K2SrTa2O7 (I4/mmm), at a pressure of 9 GPa by HSE => calculated lowest direct band-gap energy E_dir 3.973 eV
Li2Al2CrSbO8 (Cm) by r2SCAN+U => dNN(Li–O) 1.75 angstrom, dNN(Al–O) 1.81 angstrom, dNN(Cr–O) 1.94 angstrom, dNN(Sb–O) 1.98 angstrom
diamond cubic Si (Fd-3m), Ga on Si's site next to interstitial Si by HSE (remark: Ga_Si–Si_i(+1) has rearranged away from the named sites; shallow levels aren't counted) => most favorable charge state for all EF from VBM to CBM 1 e
Na3Sc(BO3)2 (P21/c) by r²SCAN => root-mean-square displacement of Na along one axis at 0 K 0.069 angstrom, root-mean-square displacement of Sc along one axis at 0 K 0.042 angstrom, root-mean-square displacement of B along one axis at 0 K 0.053 angstrom, root-mean-square displacement of O along one axis at 0 K 0.063 angstrom
Ti5Te4 (I4/m) by r²SCAN => bulk modulus 41 GPa
Rb2HgPdI6 (I4/mmm) by r2SCAN+rVV10 => energy above the hull (EAH) 35 meV/atom, cohesive energy (E_coh) 2.40 eV atom⁻¹, density 5.15 g/cc, ΔHf (incl. SOC) -0.836 eV atom⁻¹
TeO3 (P6322) by r²SCAN => calculated minimum direct band gap 1.12 eV, calculated band-gap energy (incl. SOC) 0.90 eV; vs measured: TeO3 (VF3-type rhombohedral (phase I, beta-TeO3), R-3c): band gap 3.25 eV (powder)
Cu2O (P43212) by GGA-PBEsol => heat of formation -0.2 eV atom⁻¹; vs measured: Cu2O (Pn-3m): formation enthalpy -39.8 kcal/mol (298 K)
Ta2NbMo3 (R-3m) by r²SCAN => mean atomic volume 17 Å3/atom
Am5Tc2O12 (C2/m) by r²SCAN => DOS at the Fermi level (SOC included) 0.60 per eV per atom
C15 ScNi2(111)/rhombohedral Ga2O3(0001) Schottky contact by r2SCAN+rVV10 with HSE06 band edges (remark: this method failed a lab check: a barrier's change between two metals on one substrate) => Schottky barrier Φn 0.491 eV, Schottky barrier Φp 4.14 eV
CaIrSiO6 (P-31c) by r²SCAN => average Bader volume of Ca 12.1 Å³, average Bader volume of Ir 10.9 Å³, average Bader volume of Si 2.5 Å³, average Bader volume of O 13.3 Å³
monoclinic ZrO2, Pt(Zr) defect by r2SCAN with HSE06 band edges => ε(0/−2) − Ev 2.93 eV, Ec − ε(0/−2) 2.27 eV, ε(−2/−4) − Ev 4.45 eV, Ec − ε(−2/−4) 0.76 eV
Sc6MgZr3 (P21/m) by r²SCAN => dNN(Sc–Zr) 2.89 angstrom, dNN(Sc–Mg) 3.05 angstrom, smallest scandium–scandium separation d_min 3.20 angstrom
TaRu2Al5 (I4/mmm) by MACE-MPA-0 (machine-learned potential) => heat of formation -0.4 eV atom⁻¹
Sr3Mg2As4 (C2/m) by r2SCAN+rVV10 => 4d-projected local density of states at the Fermi level per eV per strontium atom 0.072, 4s-projected local density of states at the Fermi level per eV per arsenic atom 0.010, 4p-projected local density of states at the Fermi level per eV per arsenic atom 0.11
Li5Mg7 (C2/m) by r²SCAN => optical absorption per unit volume of a small spherical particle in water between 400 and 700 nm 10 μm²/μm³, optical absorption per unit volume of a small spherical particle in water between 700 and 1350 nm 5.2 μm²/μm³
YW2MoO8 (P2/c) by r2SCAN+U shifted to the HSE06 gap => index of refraction at 589 nm along a principal axis tilted 49° from a 2.35, n (E ∥ b, λ = 589 nm) 2.41, n(589 nm) at 23° from c 2.64
GdTcRhSi2 (I-4m2) by r²SCAN => heat of formation -0.9 eV atom⁻¹
La3Au3Bi4 (I-43d), Ba(Au) defect by r2SCAN+rVV10 with HSE06 band edges => ε(+1/0) − Ev 0.77 eV, Ec − ε(+1/0) 0.00 eV
BaHo2PdO5 (P4/mbm), temperature: 600 K by r²SCAN => lattice thermal conductivity κL 1.8 W/(m·K), lattice thermal conductivity without isotope scattering 1.8 W/(m·K), phonon thermal conductivity for a grain size of 100 nm 1.7 W/(m·K), lattice contribution to the thermal diffusivity 0.64 mm²/s, volumetric heat capacity at constant volume 2.88 MJ/(m³ K), heat-capacity-weighted relative anharmonic linewidth (% of phonon frequency) 7.3
CoFeAlS4 (P4122) by r²SCAN => electric field gradient (EFG) Vzz at aluminum nuclei -0.54 ×10²¹ V/m², ηQ(Al) 0.67, size of the Al NMR quadrupolar coupling CQ 1.92 MHz, highest-frequency Al NQR line 0.536 MHz
B2 VFe by r²SCAN => phonon cutoff frequency 302 cm^-1, first moment of the normalized phonon density of states 208 cm^-1, ΘD from the first moment of the phonon DOS 399 K, largest gap in the phonon spectrum 0 cm^-1, zero-point energy 38.7 meV/atom, specific heat at constant volume at 298 K 0.428 J/(g K)
Ta2CoRhGe2 (Pm) by r²SCAN => energy above the hull (EAH) 19 meV/atom, cohesive energy (E_coh) 6.17 eV atom⁻¹, density 11.36 g/cc, ΔHf (incl. SOC) -0.524 eV atom⁻¹